RS-DDH predicts that the $\mathrm{Nb_{i}}^{×}$ defect in Lu$_2$AlNbO$_7$ (#8) (33-atom host supercell) has a calculated widest gap near the Fermi level of 3.391 eV, a calculated gap between filled and empty levels of 2.781 eV, a net spin moment of the cell of 1 μB and a largest spin moment on one atom of 0.415 μB.

HSE gives O substituting for N (4-fold site) in LiCaMgSiN3 (C2/m) (1 in 12) a calculated widest gap near the Fermi level of 2.462 eV, a calculated gap between filled and empty levels of 1.113 eV, a net spin moment of the cell of 1 μB and a largest spin moment on one atom of 0.062 μB. When LiCaMgSiN3 (C2/m) is measured, the band gap is 4.6 eV (powder, doped, UV/vis reflectance edge).

MS1 predicts that the $\mathrm{V_{Sc}}^{×}$ defect (site 2 of 5) in YSc$_5$AlN$_7$ (#8) (28-atom host supercell) (remark: doubtful: the moment doesn't fit the electron count, so bands are partly filled on this k-mesh) has a calculated widest gap near the Fermi level of 0.611 eV and a calculated gap between filled and empty levels of 0.000 eV.

B3LYP predicts that the $\mathrm{Sb_{In}}^{×}$ defect in InGa$_2$P$_2$Sb (#8) (36-atom host supercell) has a calculated widest gap near the Fermi level of 1.146 eV and a calculated gap between filled and empty levels of 1.146 eV.

r2SCAN0 gives RbLiCl2 (Cmcm) a calculated widest gap near the Fermi level of 7.655 eV and a calculated gap between filled and empty levels of 7.655 eV.

HSE predicts that ZnO (Pbca) has a calculated widest gap near the Fermi level of 2.566 eV and a calculated gap between filled and empty levels of 2.566 eV. In experiments on ZnO (wurtzite, P63mc), the band gap is 3.37 eV.

r²SCAN gives ZnMnSiO5 (P-1) (remark: not the ground state) a calculated widest gap near the Fermi level of 1.695 eV and a calculated gap between filled and empty levels of 1.695 eV.

DD-PBE0 predicts that cubic rubidium manganese trichloride has a calculated widest gap near the Fermi level of 6.140 eV, a calculated gap between filled and empty levels of 6.140 eV and a largest spin moment on one atom of 4.498 μB. Experimentally, RbMnCl3 (phase not stated) has an ordered moment of 3.9 μB (for Mn, 4.2 K, from (100)+(003)+(101) magnetic lines, neutron diffraction).

HSE gives Be substituting for Mg in Mg2GeO4 (Fd-3m) (1 in 8) a calculated widest gap near the Fermi level of 4.763 eV and a calculated gap between filled and empty levels of 4.763 eV. In the lab, Mg2GeO4 (spinel, Fd-3m) shows an optical gap of 5.1 eV (film, spectroscopic ellipsometry).

HSE gives ordered Mg$_{0.25}$Cd$_{0.75}$Se$_{0.25}$Te$_{0.75}$ (#25) a calculated widest gap near the Fermi level of 1.712 eV and a calculated gap between filled and empty levels of 1.712 eV.

DSH gives the $\mathrm{Si_{Ge}}^{×}$ defect (site 2 of 6) in Ge$_{11}$Si (#1) (36-atom host supercell) a calculated widest gap near the Fermi level of 0.780 eV and a calculated gap between filled and empty levels of 0.780 eV.

B3LYP predicts that the $\mathrm{Se_{S}}$ defect (site 3 of 4) in Rb$_2$AgAsS$_4$ (#2) (site fraction 1/16) has a calculated widest gap near the Fermi level of 2.938 eV and a calculated gap between filled and empty levels of 2.938 eV.

r2SCAN0+SOC gives the $\mathrm{V_{Se}}^{×}$ defect in WSSe (#51) (24-atom host supercell) a calculated widest gap near the Fermi level of 1.269 eV and a calculated gap between filled and empty levels of 1.269 eV. When WSSe (P3m1) is measured, the optical gap is 1.9 eV (film, 1 layer, 0 K, photoluminescence).

WC predicts that SrLaFeSnO$_6$ (#7) (remark: not the ground state) has a calculated widest gap near the Fermi level of 0.541 eV and a calculated gap between filled and empty levels of 0.541 eV.

RS-DDH predicts that the $\mathrm{As_{Ag}}^{×}$ defect in CaAgAsO$_4$ (#63) (28-atom host supercell) has a calculated widest gap near the Fermi level of 3.018 eV, a calculated gap between filled and empty levels of 3.018 eV, a net spin moment of the cell of 2 μB and a largest spin moment on one atom of 0.708 μB.

HSE gives SbAlTe$_3$ (#2) a calculated widest gap near the Fermi level of 0.309 eV and a calculated gap between filled and empty levels of 0.309 eV.

M08-SO gives ordered Mg$_{0.25}$Cd$_{0.25}$Zn$_{0.5}$O (#121) a calculated widest gap near the Fermi level of 4.818 eV and a calculated gap between filled and empty levels of 4.818 eV.

HSE predicts that Al substituting for Ge in Ca2GeS4 (Ama2) (1 in 4) has a calculated widest gap near the Fermi level of 3.656 eV and a calculated gap between filled and empty levels of 0.000 eV.

r²SCAN predicts that B substituting for C in MgCN2 (P63/mmc) (5.56% B) has a calculated widest gap near the Fermi level of 4.070 eV and a calculated gap between filled and empty levels of 0.000 eV.

MS-PBEl predicts that the $\mathrm{Cl_{O}}$ defect (site 2 of 2) in NaZnSO$_4$F (#15) (site fraction 1/16) (remark: doubtful) has a calculated widest gap near the Fermi level of 2.072 eV.

DSH gives the $\mathrm{V_{O}}^{×}$ defect in CdGa$_2$O$_4$ (cadmium gallate) (#111) (28-atom host supercell) a calculated widest gap near the Fermi level of 4.078 eV and a calculated gap between filled and empty levels of 4.078 eV. In experiments on undoped CdGa2O4 (Fd-3m), the band gap is 3.5 eV (powder, diffuse reflectance).

HSE gives BaTiV$_2$O$_8$ (#164) a calculated widest gap near the Fermi level of 3.759 eV and a calculated gap between filled and empty levels of 3.759 eV.

HSE gives the $\mathrm{Sc_{Y}}$ defect in β-yttrium disilicate (#12) (16.7% Sc doping) a calculated widest gap near the Fermi level of 6.668 eV and a calculated gap between filled and empty levels of 6.668 eV.

HSEsol+SOC predicts that the $\mathrm{Cs_{K}}$ defect (next to 4 Ag, 4 As, 4 K and 3 Na) in ordered K$_{1.5}$Na$_{0.5}$AgAs (#6) (site fraction 1/12) has a calculated widest gap near the Fermi level of 1.490 eV and a calculated gap between filled and empty levels of 1.490 eV.